tetragonal CSe₂ in P4₂/mnm by DFT (LDA) (remark: doubtful) → hole effective mass (harmonic mean over directions) 1.881 mₑ
Ba2MgBiSb in Cmc21 by r2SCAN with spin–orbit coupling (remark: The undoped crystal's own electrons and holes change the coefficient by 10 μV/K or more up to 10¹⁸ per cm³ at 900 K, and the second set's often at heavier doping and lower temperature too. Those values hang on the gap, and on giving electrons and holes the same relaxation time. r2SCAN usually makes a gap too narrow. HSE06 gives these bands a gap of 0.82 eV) → intrinsic Seebeck coefficient along the a axis at 600 K -239 uV/K, intrinsic Seebeck coefficient along the a axis at 900 K -210 uV/K, intrinsic b-axis thermopower at 600 K 272 uV/K, intrinsic b-axis thermopower at 900 K 220 uV/K, Seebeck coefficient Sc of the undoped material at 600 K -108 uV/K, Seebeck coefficient Sc of the undoped material at 900 K -75 uV/K
tetragonal HgZn₃Te₄ in I-42m by DFT-r2SCAN → ρ_calc 6.25 g/cc, energy relative to the most stable decomposition products 6 meV/atom, cohesive energy of the solid 2.21 eV/atom
rock-salt NiO by r2SCAN+U → magnetization 0.00 T, energetic preference for ferromagnetism over the lowest-lying alternative ordering -110 meV per magnetic atom
NiSe2O5 in Pbcn, temperature: 300 by Boltzmann equation in PET-OMat, on a structure that the potential relaxed and DFT didn't → direction-averaged lattice thermal conductivity at 300 K from the phonon BTE with a machine-learning interatomic potential 2.57 W/m-K, lattice thermal conductivity (LTC) along the highest-LTC direction, MLFF-based BTE, 300 K 2.86 W/m-K, κL along the lowest-κ direction at 300 K (MLIP, BTE) 2.27 W/m-K, κL anisotropy (max/min) at 300 K from the phonon BTE with an ML potential 1.26, mean phonon thermal conductivity κph at 300 K for isotopically pure material (Boltzmann transport, machine-learned force field) 2.59 W/m-K, mean frequency-normalised phonon linewidth at 300 K from MLIP-based Boltzmann transport 2.55 %
β-Si₃N₄, Pd(Si) by r2SCAN with HSE06 band edges → charge-state transition level (0/−1) referenced to the VBM 1.85 eV, charge-state transition level (0/−1) under the CBM 3.92 eV, charge-state transition level (−1/−2) referenced to the VBM 2.93 eV, charge-state transition level (−1/−2) under the CBM 2.84 eV
tetragonal Hf₅Te₄ in I4/m by DFT-r2SCAN → formation energy per atom -0.72 eV/atom
monoclinic Mg₅CdS₆ in C2/m, Mgᵢ, in the growth that favours it most by r2SCAN with HSE06 band edges (remark: further charges may be stable) → E_f(q = +2, EF = E_VBM) -0.12 eV
SrZrN₂(10-14) on a SnSe(100) [Pnma] substrate by r2SCAN+rVV10 → interfacial work of separation 0.76 J/m^2, shortest interatomic distance across the interface 2.12 angstrom, potential step due to the interface dipole -1.15 eV
orthorhombic Tl₂MnCrS₄ in Fddd by DFT-r2SCAN → antiferromagnetic ordering temperature 123 K, magnetic ordering temperature in the mean-field approximation 315 K, maximum spin-wave velocity 11 km/s, spin-wave velocity along the slowest direction 4.4 km/s
tetragonal GaAl₄Sb₅ in I-4m2 by PBEsol+D3(BJ) → calculated direct band gap 0.922 eV; vs measured: Al0.8Ga0.2Sb (alloy, F-43m): band gap 1.49 eV (300 K, cast ingot, p-type 8.6e17 to 2.8e18 cm-3, optical)
monoclinic Li₈Ba₃Ca₃Si₄N₁₂ in C2 by an estimate of Ce³⁺'s light (PBEsol ΔSCF and a learned potential's force constants, scaled to measurement) → estimated Eem (Ce³⁺, 5d→4f) 1.98 eV
monoclinic YFeF₆(100) slab in C2/m, 5.2 Å film by DFT (LDA) → maximum atom-resolved spin moment 4.202 μ_B
tetragonal SmPt₃B in P4mm by DFT-r2SCAN → optical dielectric constant (real part, 633 nm) 2.6, optical dielectric constant (imaginary part, 633 nm) 37
Ba2SrPbPt2O6 in Cm by DSH → calculated bandgap 2.73 eV
tetragonal Zr₄N₅ in I4/m by DFT-r2SCAN → shear modulus of elasticity 129 GPa, E-modulus 322 GPa, ν 0.25, ρ_calc 6.15 g/cc, bulk modulus of elasticity 207 GPa, A^U 0.20
Mg2Si2PSb3 in C2 by r2SCAN+D3(BJ) (remark: doubtful) → relative permittivity εr (electronic contribution, averaged over directions) 10.43, polarization-averaged long-wavelength refractive index 3.230
Ge5Si2C in Cmm2, neutral C vacancy, 32-atom cell, from the pure elements by optPBE-vdW (remark: doubtful: it includes the strain energy of another functional's geometry) → E_form -0.79 eV
tetragonal LiSr₂AgO₄ in P4/mmm, -3% uniaxial strain along [001] by DFT-HSE06 → wavenumber of the lowest-lying optical phonon at the Brillouin zone centre (negative if imaginary) 107.5 1/cm
orthorhombic K₃Cu₃Th₂S₇ in Cmcm, on the r2SCAN structure by an optimally tuned hybrid with spin-orbit coupling → calculated smallest valence-to-conduction band separation at the same k-point 2.79 eV; vs measured: optical gap 2.49 eV (at an unstated temperature, by optical spectroscopy)
orthorhombic TlCuSn₂S₄ in Cmcm by DFT-r2SCAN → intraband plasma frequency 1.20 eV, rms band velocity at the Fermi level 4.41 ×10⁵ m/s, ρλ 158 ×10⁻¹⁶ Ω m², ωp,min 0.54 eV, highest plasma frequency ωp in any direction 1.45 eV, product of resistivity and electron mean free path along the most favourable axis 114 ×10⁻¹⁶ Ω m²
orthorhombic CeEuAgTe₃ in Cmcm by r2SCAN+rVV10 shifted to the HSE06 gap → calculated offset of the absorption onset above the band gap 0.18 eV, photon energy at which the direct absorption coefficient reaches 10 μm⁻¹ 1.78 eV, coefficient of direct absorption for 589 nm light 4.6 per μm, η_max of an ideal 0.5 μm thick solar cell (direct transitions only) 26.9 %
tetragonal LiHg₂GaTe₄ in I-42m by DFT-PBEsol → bulk modulus B 34 GPa
RbNiInCl6 in P312 by r2SCAN+U+rVV10 → electron effective mass for density of states calculations 14 mₑ, Nc at 300 K 1.3e+21 cm^-3, gap to the next-higher conduction band in the same spin channel 0.00 eV, spin splitting between the conduction band edges 0.60 eV, hole eff. mass 7.2 mₑ, valence-band density-of-states effective mass 7.7 mₑ
triclinic NaAuF₅ in P-1 by DFT-r2SCAN → average atomic basin volume of sodium from Bader analysis 8.6 Å3, average atomic basin volume of gold from Bader analysis 15.1 Å3, average atomic basin volume of fluorine from Bader analysis 15.1 Å3
tetragonal Rb₃CoCl₅ in I4/mcm by r2SCAN+U+rVV10 → mean Co spin moment together with the spin it induces in its surroundings 3 μ_B
orthorhombic Sr₃Sn₂O₇ in Cmcm by r2SCANh, of the electrons alone, at long wavelengths → linear birefringence 0.018, n 1.897
rhombohedral MgZn₆O₇ in R3m by MACE-MPA-0 (machine-learned potential) → C44 36.74 GPa, Poisson's ratio (Voigt–Reuss–Hill average) 0.349
Pb on a-ZrO₂ by r2SCAN with HSE06 band edges (remark: a learned potential made the glass; doubtful) → hole injection barrier 3.78 eV
K2PbSnO4 in Pmn21 by DFT-r2SCAN → electron m* (∥ a) 0.43 mₑ, effective electron mass in the b direction 1.1 mₑ, electron effective mass along c 1.1 mₑ
tetragonal CuAuSn in I4/mmm by DFT-r2SCAN → formation energy per atom -0.07 eV/atom
MnAlF5 in Immm, +2.4% biaxial strain in the (100) plane, other dimensions held by DFT-r2SCAN → maximum atom-resolved spin moment 4.427 μ_B, strain-induced change in total energy 10.95 meV/atom, mean in-plane stress σ∥ (positive = tensile) 5.670 GPa; vs measured: unstrained MnAlF5 (phase not stated): ordered moment 4.05 μB (for Mn, 1.2 K)